First-principles data

Formula & Symmetry & System & Theory & Remark & Result & experiment \\
\hline
IrV3O9 & C2/c & substitutional cobalt impurity at the iridium site & r2SCAN with HSE06 band edges & - & (0/−1) level's depth below the conduction band minimum 1.20 eV & - \\
SrNiCoF6 & P-31c & - & r2SCAN+U & - & net magnetization 0.46 T & - \\
2H-molybdenum(IV) selenide & - & - & BLYP & it relaxed far from the starting structure; from a calculation that gave no moduli & single-crystal elastic constant C11 79.6 GPa; single-crystal elastic constant C12 21.4 GPa; single-crystal elastic constant C13 0.0 GPa; single-crystal elastic constant C33 0.1 GPa; single-crystal elastic constant C44 0.0 GPa; single-crystal elastic constant C66 29.1 GPa & C11 191 GPa (single crystal, micro-Brillouin light scattering), C12 49 GPa (single crystal, micro-Brillouin light scattering), C33 54.9 GPa (femtosecond pump-probe), C44 18.8 GPa (single crystal, micro-Brillouin light scattering), C66 71 GPa (single crystal, micro-Brillouin light scattering) \\
thortveitite-type dimagnesium diphosphate & - & - & HSE06 & - & computed direct band gap 7.815 eV & - \\
1L SnSe2 on an In(101) electrode & - & - & r2SCAN+rVV10 with HSE06 band edges & this method failed a lab check: a barrier's change between two contacts, against spectra & n-SBH 0.042 eV; p-SBH 1.393 eV & - \\
Ag6SnF12 & R-3 & - & r2SCAN & - & formation energy per atom -1.6 eV/atom & - \\
AlAs(001) with a Tm overlayer & - & - & r2SCAN & - & interfacial energy γ -1.93 J m⁻² & - \\
Ti3TaMn2 & - & thin (101)-oriented layer, about 11 Å thick (on the ordered crystal's own axes), with Re for the outermost Mn & HSE06 & - & vacuum work function 4.0 eV & - \\
Ga2AlTe3 & C2/m & - & r2SCAN+rVV10 & - & E_above_hull 0.0 meV/atom; cohesive energy 3.32 eV/atom; theoretical density 4.93 g/cm³; ΔHf (incl. SOC) -0.426 eV/atom & - \\
CrSiO3 & Pmma & on the lattice of ZnSiO3 & PBEsol+DMFT & - & long-time d-shell moment in the paramagnet (maximum over sites) 3.888 μ_B; maximum instantaneous local moment of a d shell 3.942 μ_B & - \\
Sr2Pt4Ge3P & P-4m2 & - & r2SCAN & - & real dielectric function ε1(633 nm) -7.7; ε2 at 633 nm 13 & - \\
Tl3Zn2NiF9 & P-3m1 & - & r2SCAN+U & - & largest sphere-integrated spin magnetisation 1.76 μ_B & - \\
NaH2N & P-42_1m & -0.5% biaxial strain in the (001) plane & rVV10 & - & volume 10 Å³/atom & unstrained NaH2N (Fddd): volume 11.79 Å³/atom (diffraction) \\
AgIn5Te8 & P-42m & - & r2SCAN & - & Kurtz–Perry effective second-harmonic generation coefficient dKP 116 pm/V; d_max for E(2ω) ∥ E(ω) 158 pm/V; Miller δ 0.199 pm/V & - \\
CsSiB3O7 & Pna21 & - & r2SCAN & - & maximum e33 over all directions 0.12 C m⁻²; largest longitudinal piezoelectric modulus d 2.1 pC/N; maximum shear piezoelectric coefficient d 5.3 pC/N; magnitude of the hydrostatic piezoelectric coefficient dh 0.2 pC/N; largest longitudinal open-circuit electric field per unit uniaxial stress 44.9 mV m/N; maximum k_t² 0.2 % & - \\
Ho4Po3S4 & C2/m & - & r2SCAN+rVV10 & - & average net Bader charge per Ho atom 1.89 e; average net Bader charge per Po atom -0.77 e; average net Bader charge per S atom -1.31 e & - \\
NaUBrCl4 & C2/m & - & r2SCAN+U & - & energy separation between the spin-up and spin-down valence band maxima 1.08 eV; opposite-spin conduction band edge above the CBM 0.97 eV & - \\
In4AlAs3Sb2 & R3m & (11-20) surface, 4.4 Å film & r2SCAN & - & surface ionization energy 5.3 eV & - \\
Mg4PoSe3 & R3m & - & r2SCAN+rVV10 & - & lowest E_f (antisite pair) 5.30 eV & - \\
MgRh2Si & P4/mmm & neutral magnesium vacancy, 32-atom cell & r2SCAN & doubtful: the result may have an error that comes from the set-up or the analysis & average outward displacement of the defect's nearest neighbors -0.011 Å & - \\
Bi2(O2)F6 & P21/c & - & r2SCAN & - & effective electron mass at 9° to the [101] direction 39 m_e & - \\
InP0.756As0.244 & F-43m & disordered solid solution & HSE06 & - & computed Eg (with SOC) 1.11 eV; computed Eg bowing factor 0.11 eV & - \\
Zr2RuAl3 & P63/mmc & (10-11) surface, ending in Zr over Al & r2SCAN & - & vacuum work function 4.2 eV & - \\
Al6C3N2 & R-3m & substitutional silicon impurity at the aluminum site (next to 1 C and 3 N), 1 in 24 & HSEsol & doubtful & net spin magnetization integrated over the cell 0.500 μ_B; maximum local spin moment 0.016 μ_B & - \\
TiNb2Zn6 & P6/mmm & - & r2SCAN & - & free-carrier plasma energy without interband screening 3.05 eV; smallest principal value of unscreened ħω_p 2.25 eV; position of the lowest plasmon resonance 16.34 eV; absorptance averaged over the solar spectrum in the opaque limit 46 %; visible light transmittance of a 10 nm film 24 %; spectral width of the indefinite-permittivity range 0.00 eV & - \\
Ti7NbN8 & Fm-3m & - & r2SCAN & - & elastic modulus c11 630 GPa; elastic modulus c12 136 GPa; elastic modulus c44 168 GPa & - \\
HgZn2S3 & Fdd2 & - & r2SCAN & - & elastic modulus c44 38.1 GPa; elastic modulus c55 38.3 GPa; elastic modulus c66 16.3 GPa & - \\
cubic TiW(100) [bcc (100)] grown on zircon-type HfSiO4(110), fit 2 & - & - & r2SCAN+rVV10 & - & shortest interatomic distance across the interface 2.06 Å; interface dipole potential -0.319 eV & - \\
Li3Ga3As4O12 & P2_12_12 & - & G0W0 with spin-orbit coupling & - & computed band gap 6.4 eV & - \\
rock-salt MgO(100) grown on tetragonal PbTiO3(210) & - & - & r2SCAN+rVV10 & - & shortest interatomic distance across the interface 1.98 Å; interface dipole potential -0.89 eV & - \\
Mg3Al4Ge2 & P-62m & - & r2SCAN & - & elastic modulus c11 111 GPa; elastic modulus c12 50.4 GPa; elastic modulus c13 51.9 GPa; elastic modulus c33 98.0 GPa; elastic modulus c44 17.4 GPa & - \\
LiPN2 & Pca2_1 & - & r2SCAN & - & computed band gap 4.8 eV & - \\